According to r²SCAN+rVV10, TaW2Se4Te2 in P3m1, no. 156 has an a-axis lattice constant of 3.377 angstrom, a lattice constant c of 21.15 angstrom, a ρ_calc of 8.899 g/cm3 and an average nearest-neighbour interatomic distance of 2.623 angstrom.
According to GGA-PBE, CuAlTe2 in I-42d has an a-axis lattice constant of 6.095 angstrom and a lattice constant c of 12.097 angstrom. In experiments on it, a = 5.96, c = 11.78 Å (experimental value quoted from Hahn et al.).
According to DFT-LDA, La5Si3 in I4/mcm, no. 140 has an a-axis lattice constant of 7.869 angstrom and a lattice constant c of 13.379 angstrom. As measured, it has a = 7.976, c = 14.107 Å (diffraction).
At the HSE level, RbBe4As2P in C2/m, no. 12 shows an a-axis lattice constant of 3.751 angstrom, a lattice constant c of 33.82 angstrom, a ρ_calc of 3.654 g/cm3 and an average nearest-neighbour interatomic distance of 2.353 angstrom.
At the HSE level, ordered Na0.25Li0.75HSe in P2, no. 3 shows an a-axis lattice constant of 6.029 angstrom, a lattice parameter b of 5.962 angstrom, a lattice constant c of 6.690 angstrom, a ρ_calc of 2.519 g/cm3, an average nearest-neighbour interatomic distance of 1.878 angstrom and a lattice angle β of the conventional cell of 94.43 deg.
According to GGA-PBEsol, ordered In0.6Al0.4As0.2Sb0.8 in R3m, no. 160 ((10-10)-plane biaxial strain: -2%) has an a-axis lattice constant of 4.481 angstrom, a lattice constant c of 53.29 angstrom, a ρ_calc of 5.260 g/cm3, an average nearest-neighbour interatomic distance of 2.650 angstrom, a shortest bond length from Al to its first coordination sphere of 2.433 angstrom and a longest Al bond length in the first coordination shell of 2.701 angstrom.
At the r²SCAN level, Sr2MgAlIn2 in P1, no. 1 shows an a-axis lattice constant of 4.945 angstrom, a lattice parameter b of 6.376 angstrom, a lattice constant c of 6.463 angstrom, a ρ_calc of 4.367 g/cm3, an average nearest-neighbour interatomic distance of 3.052 angstrom and a mean interatomic distance between magnesium and its 4 nearest neighbouring atoms of 2.980 angstrom.
According to r²SCAN+rVV10, CSe2 in Cmce, no. 64 has an a-axis lattice constant of 6.529 angstrom, a lattice parameter b of 5.773 angstrom, a ρ_calc of 3.330 g/cm3, an average nearest-neighbour interatomic distance of 1.694 angstrom and a smallest separation between any carbon atom and another atom of 1.694 angstrom.
According to r²SCAN, Pd2BiTe in P-6m2, no. 187 (-1.2% strain applied along the [1-100] axis) has an a-axis lattice constant of 4.217 angstrom, a lattice constant c of 5.701 angstrom, a ρ_calc of 10.29 g/cm3, an average nearest-neighbour interatomic distance of 2.823 angstrom, a shortest bond length from Te to its first coordination sphere of 2.822 angstrom and a longest Te bond length in the first coordination shell of 2.831 angstrom.
At the HSE level, Mg3Cd2HgTe6 in P3m1, no. 156 shows an a-axis lattice constant of 4.612 angstrom, a lattice constant c of 22.51 angstrom, a ρ_calc of 5.063 g/cm3 and an average nearest-neighbour interatomic distance of 2.813 angstrom.
At the HSE level, Ag2CdSnTeS2Se in Cm, no. 8 (+1.2% strain applied along the [010] axis) shows an a-axis lattice constant of 8.636 angstrom, a lattice parameter b of 8.407 angstrom, a lattice constant c of 7.478 angstrom, a ρ_calc of 5.347 g/cm3, an average nearest-neighbour interatomic distance of 2.542 angstrom and a shortest bond length from S to its first coordination sphere of 2.442 angstrom.
According to revPBE+D3, LiF in Fm-3m, no. 225 has an a-axis lattice constant of 4.003 angstrom. As measured, LiF (Fm-3m) has a = 4.02 Å (X-ray diffraction).